Formula & Symmetry & System & experiment & Theory & Remark & Result \\
\hline
RbCr3S3 & P63/m & - & - & r²SCAN & - & magnetization M 0.00 μB per atom \\
titanite-type NaTiO(PO4) & - & - & - & r²SCAN & - & conduction-band effective mass along b 3.4 m_0; effective electron mass at 7° to the [10−1] direction 4.2 m_0; effective electron mass at 12° to the [101] direction 8.0 m_0 \\
SrTiP2O8 & C2/c & - & - & PBEsol & doubtful & directionally averaged hole effective mass (harmonic mean) 4.327 m_0 \\
strontium tantalum oxynitride (SrTaO2N) & Pmc21 & - & - & r²SCAN & - & E_hull 0.0 meV atom⁻¹; cohesive energy Ec 6.72 eV per atom; theoretical density 7.89 g cm⁻³; formation energy per atom including spin-orbit coupling -2.675 eV per atom \\
LaNiO3 & Imma & - & LaNiO3 (R-3c): volume 11.25 Å³/atom (diffraction) & r2SCAN+SOC & - & average volume per atom 11.1 A^3/atom \\
CuIn2BiSe2 & I-4m2 & - & - & LDA & - & softest optical mode frequency at q = 0 (negative if unstable) 20.83 1/cm \\
Bi2Fe4O9 & Pbam & - & - & r2SCAN+U, by a search for non-collinear orders & - & net magnetic moment (non-collinear calculation) 0.00 μB per formula unit \\
Ruddlesden-Popper Ba2ZrO4 & I4/mmm & - & - & HSE06 & - & magnetization M 0.00 μB per atom \\
AGGS (AgGaGeS4) & I-4 & Sb replacing Ge & - & r2SCAN with HSE06 band edges & - & luminescence band width at 300 K for capture of a hole by the defect with charge -1 0.38 eV \\
WCo5Al4 & P4/mmm & - & - & r²SCAN & - & magnetization M 0.00 μB per atom \\
Ba2RuZnO6 & Fm-3m & - & - & SevenNet-0 (machine-learned potential) & not the ground state & shear modulus (VRH average) 44.80 GPa; Hill Young's modulus EH 119.4 GPa; ν_VRH 0.332; aggregate compressional wave velocity VP 5.232 km/s; vt (polycrystal) 2.622 km/s; Debye temperature (elastic) 366.1 K \\
PrScO3 & Pnma & - & - & r²SCAN & - & conduction-band Fröhlich electron–phonon coupling constant 3.10; electron polaron binding energy Ep 230 meV; electron polaron effective mass 3.5 m_0; average ħω_LO 71 meV \\
AuScS2 & R-3m & - & - & r2SCAN+rVV10 & - & theoretical density 5.68 g cm⁻³; cohesive energy Ec 4.91 eV per atom \\
KNbF6 & P42/mcm & - & - & r²SCAN & - & hole effective mass in the ab plane 16 m_0; hole eff. mass (c direction) 8.7 m_0 \\
MgPd3In4 & Im-3m & - & - & r2SCAN+rVV10 & - & magnetization M 0.00 μB per atom \\
BaSr2(AsO4)2 & R-3m & - & - & r²SCAN & - & ΔHf -2.51 eV per atom \\
MoRhPd & I4mm & - & - & r²SCAN & - & C11 416 GPa; C12 81.3 GPa; C13 196 GPa; C33 341 GPa; C44 128 GPa; C66 62.0 GPa \\
BaCo2(PO4)2 & R-3 & T/K = 600 & - & r2SCAN+U & - & v_median of heat carriers along the axis of largest κ 2.3 km/s; median relaxation time τ of the heat carriers in the direction of maximum thermal conductivity 2.0 ps \\
NSe2 & P1 & - & - & r2SCAN+rVV10 & - & E_hull 62 meV atom⁻¹; cohesive energy Ec 3.35 eV per atom; theoretical density 3.40 g cm⁻³ \\
tricobalt tetraselenide (Co3Se4) & P-31m & double counting: fixed, bands: r2scan, kelvin: 600 & - & r2SCAN+DMFT at 600 K with a fixed double counting & - & share of the density of states projected onto magnetic ions at the poorer gap edge in dynamical mean-field theory (0 if there is no gap or a wide band sets it) 0.00 % \\
Nd3SbO7 & Cmcm & - & - & r²SCAN & - & square root of the a-axis mean-square displacement of Nd at 298 K 0.100 Å; rms displacement u_rms of Nd along [010] at T = 298 K 0.068 Å; √⟨u_c²⟩ of Nd at 298 K 0.065 Å; square root of the a-axis mean-square displacement of Sb at 298 K 0.056 Å; rms displacement u_rms of Sb along [010] at T = 298 K 0.052 Å; √⟨u_c²⟩ of Sb at 298 K 0.050 Å \\
Zn3Al2Se6 & R3 & T/K = 600 & - & r²SCAN & - & frequency at which the normalised accumulated lattice thermal conductivity for 100 nm crystallites reaches 50% 43 1/cm; frequency at which the normalised accumulated lattice thermal conductivity for 100 nm crystallites reaches 90% 89 1/cm \\
Sr5Nb5O17 & Pnnm & - & - & r²SCAN & - & reflectance at 450 nm 14 %; reflectance at 550 nm 11 %; reflectance at 633 nm 10 %; reflectance at 650 nm 10 % \\
C14H15NO & Pc & - & - & r2SCAN+rVV10 & - & effective hole mass along a direction tilted 15° from the normal to the b–c plane 4.6 m_0; effective hole mass parallel to b 7.1 m_0; effective hole mass along a direction tilted 15° from the c axis 9.9 m_0 \\